- bixbyite In2O3 (space group No. 206): r2SCAN+D4 static dielectric constant κ 10.4
- ordered Mg0.2Cd0.8Se0.6S0.4 (space group No. 5): DFT-PBEsol (remark: doubtful) static dielectric constant κ 9.8
- ZnNa2GeO4 (space group No. 7): DFT-r2SCAN static dielectric constant κ 6.1
- KNaTiF6 (space group P312), +2% biaxial strain in the (10-10) plane: DFT-PBEsol static dielectric constant κ 6.0
- TiHfN2O (space group No. 107), (110)-plane biaxial strain: -0.8%: DFT-r2SCAN static dielectric constant κ 22.0
- weberite-type TaY3O7 (space group No. 20): DFT-PBEsol static dielectric constant κ 23.3
- Ba3In2P4O16 (space group No. 14): DFT-r2SCAN static dielectric constant κ 10.2
- ordered AlP0.4As0.6 (space group No. 160): DFT-PBEsol static dielectric constant κ 11.1
- Ba3PCl3 (space group No. 221): DFT-PBEsol (remark: doubtful) static dielectric constant κ 14.0
- IrBr3 (space group No. 12): r2SCAN and r2SCAN+rVV10 static dielectric constant κ 5.9
- CdCl2-type CoCl2 (space group No. 166): PBEsol+U (remark: on the crystal relaxed again in that) static dielectric constant κ 5.3
- ScFrSe2 (space group No. 166): DFT-PBEsol static dielectric constant κ 16.7
- NbTlNa2O4 (space group No. 121), (001)-plane biaxial strain: -1%: GAM static dielectric constant κ 21.4
- Cs2PdH6 (space group Fm-3m), at 3 GPa: PBEsol+D3(BJ) static dielectric constant κ 5.3
- AlInSeS2 (space group No. 36): r2SCAN and r2SCAN+rVV10 static dielectric constant κ 10.4
- 2H-ZnS: DFT-r2SCAN static dielectric constant κ 8.4 [experiment: ZnS (F-43m): static permittivity = 8.9 (300 K, oscillator fit to infrared reflectivity)]
- La2CaSiO6 (space group No. 148): DFT-r2SCAN static dielectric constant κ 23.9
- Li2HgGeO4 (space group I-42m): DFT-r2SCAN static dielectric constant κ 11.5
- Mn4SiO4(TeO3)Cl2 (space group P21/m): r2SCAN+U+rVV10 and HSE06 static dielectric constant κ 11.9
- KRb5SOTe (space group No. 99): DFT-r2SCAN (remark: doubtful) static dielectric constant κ 9.9
- C7H3N2O6Rb (space group No. 15): r2SCAN and r2SCAN+rVV10 static dielectric constant κ 4.0
- Cu2MgSiSe2S2 (space group Fmm2): DFT-r2SCAN static dielectric constant κ 8.8
- B3 BeTe: r2SCAN0 static dielectric constant κ 7.8
- ordered Cs0.5Li0.5AgTe (space group No. 164): DFT-PBEsol (remark: doubtful) static dielectric constant κ 14.8